Simulation summary

Q: What does DFT-PBEsol give for Ca2AlNbO6 (space group R-3)?
A: The average volume per atom is 11 Å³ per atom.

Measurements on NbO2 (I41/a) find a volume of 11.72 Å³/atom (diffraction).
Q: What does r2SCAN+rVV10 give for NbO2 (space group P21/c)?
A: The average volume per atom is 12 Å³ per atom.

Task: estimate the DFT-PBE result for Pt13Ga5 (space group C2/m).
Answer: average volume per atom 15 Å³ per atom

Q: What does r2SCAN+U give for Ba3VO5 (space group P4/mmm)?
A: The average volume per atom is 17 Å³ per atom.